Simulation summary

TiCl2 (titanium dichloride) (#194) (no spin) was studied in HSE06+D3, where its heat of formation equals -1.73 eV per atom. In experiments on TiCl2 (P-3m1), the formation enthalpy is -515.5 kJ/mol (assessment of solution and chlorination calorimetry).

Bi4Al4Sc (#123) was studied in r²SCAN+rVV10, where its heat of formation equals 0.06 eV per atom.

Within r²SCAN+rVV10, ThLiCsS3 (#63) is found to have a heat of formation of -1.98 eV per atom.

Within vdW-DF-cx, cubic NbCaO3 (remark: doubtful: it includes the strain energy of another functional's geometry) is found to have a heat of formation of -3.02 eV per atom.

Within r2SCAN meta-GGA, CdLiNaO2 (#12) is found to have a heat of formation of -1.49 eV per atom.

Within r2SCAN meta-GGA, Pt3RhSi2 (#115) is found to have a heat of formation of -0.85 eV per atom.

Within r2SCAN meta-GGA, Fe6MnV5 (#65) is found to have a heat of formation of -0.07 eV per atom.

Ho2DyRb3O6 (#12) was studied in r2SCAN meta-GGA, where its heat of formation equals -2.99 eV per atom.

PdPtGa (Pnma) was studied in r2SCAN meta-GGA, where its heat of formation equals -0.62 eV per atom.

Within MACE-MPA-0 (machine-learned potential), L11 CuPt is found to have a heat of formation of -0.17 eV per atom.

Within HSE06 hybrid DFT, Sc4HgP4Te (#160) is found to have a heat of formation of -1.07 eV per atom.

Within DFT-LDA, Hf3SiC (Pm-3m) is found to have a heat of formation of -0.46 eV per atom.